Calculated properties

Calculations on BaBiN3 (No. 221) (on the lattice of BaBiO3) with PBEsol+SOC yield a calculated bandgap of 0.00 eV.

Calculations on Bi2CoO6 (No. 58) with hybrid DFT (HSE06) yield a calculated bandgap of 0.00 eV.

With vdW-DF2, we obtain for FePt2Pd6 (No. 12) (+1.5% shear strain between [001] and [010]) a calculated bandgap of 0.00 eV.

With r²SCAN+rVV10, we obtain for TaZnGe2 (No. 123) a calculated bandgap of 0.00 eV.

Calculations on C12H16Cl4N2O6Pt (No. 2) with r²SCAN+rVV10 yield a calculated bandgap of 1.60 eV.

With HISS, we obtain for Cs2Cd3Te4 (No. 72) (on the r2SCAN+rVV10 structure) a calculated bandgap of 2.79 eV. Experimentally, it has a band gap of 2.45 eV (direct).

With hybrid DFT (HSE06), we obtain for Mg2SnN (No. 194) a calculated bandgap of 0.00 eV.

With DSH, we obtain for Na2Au2Ba2Te3Se (No. 1) a calculated bandgap of 3.09 eV.

Calculations on Ca2Ga2S5 (No. 61) with DFT (r2SCAN) yield a calculated bandgap of 2.99 eV.

With DFT (r2SCAN), we obtain for LiSr3AlSb2Se2 (P2/m) a calculated bandgap of 0.70 eV.

Calculations on AgHg2PdF8 (No. 10) with hybrid DFT (HSE06) yield a calculated bandgap of 1.89 eV.

With optB88-vdW, we obtain for YLu3C2F4 (Cm) a calculated bandgap of 1.05 eV.

Calculations on Zn3CdAl2P2N8 (No. 1) with hybrid DFT (HSE06) yield a calculated bandgap of 3.59 eV.

With hybrid DFT (HSE06), we obtain for Cs2PdF3Br (Amm2) a calculated bandgap of 3.45 eV.

Calculations on HfGeSe4 (I41/a) (+1.2% uniaxial strain along [100]) with SCAN+rVV10 yield a calculated bandgap of 0.00 eV.

With M06-2X, we obtain for Ge9C (No. 82) a calculated bandgap of 3.07 eV.

With hybrid DFT (HSE06), we obtain for NaP (No. 19) a calculated bandgap of 1.55 eV.

With hybrid DFT (HSE06), we obtain for MnS2 (No. 164) a calculated bandgap of 0.82 eV. When MnS2 (Pa-3) is measured, the band gap is 2.0 eV (approximate value quoted from Zhou et al.).

With hybrid DFT (HSE06), we obtain for RbErZnTe3 (Cmcm) (remark: 4f levels left out) a calculated bandgap of 2.08 eV.

With r²SCAN+U, we obtain for Tl2MgPu3O12 (P-1) a calculated bandgap of 1.33 eV.

With r²SCAN+U, we obtain for Fe5Si3O12 (No. 9) a calculated bandgap of 1.74 eV.

With hybrid DFT (HSE06), we obtain for Ca3USc2P6 (No. 12) a calculated bandgap of 1.43 eV.

Calculations on Na2AgAuTe2 (No. 187) with hybrid DFT (HSE06) yield a calculated bandgap of 0.00 eV.

With DFT (r2SCAN), we obtain for YZr2Ru3 (No. 123) a calculated bandgap of 0.00 eV.

Calculations on Cu5Si (P-62m) (-3% uniaxial strain along [11-20], other dimensions held) with HISS yield a calculated bandgap of 0.00 eV.

With hybrid DFT (HSE06), we obtain for La4C4S3O (No. 8) a calculated bandgap of 2.96 eV.

With r²SCAN+rVV10, we obtain for CsYCuBr5 (No. 15) a calculated bandgap of 2.23 eV.

Calculations on Rb2CdZnCl6 (No. 148) with hybrid DFT (HSE06) yield a calculated bandgap of 3.34 eV.

With r²SCAN+rVV10, we obtain for Zr3Se5 (No. 156) a calculated bandgap of 0.00 eV.

With r²SCAN+U, we obtain for Hf2TiO5 (No. 2) a calculated bandgap of 1.37 eV.

With hybrid DFT (HSE06), we obtain for KTlTcBr6 (P-31c) a calculated bandgap of 2.21 eV.

With hybrid DFT (HSE06), we obtain for ScVIr5SnB2 (No. 26) a calculated bandgap of 0.00 eV.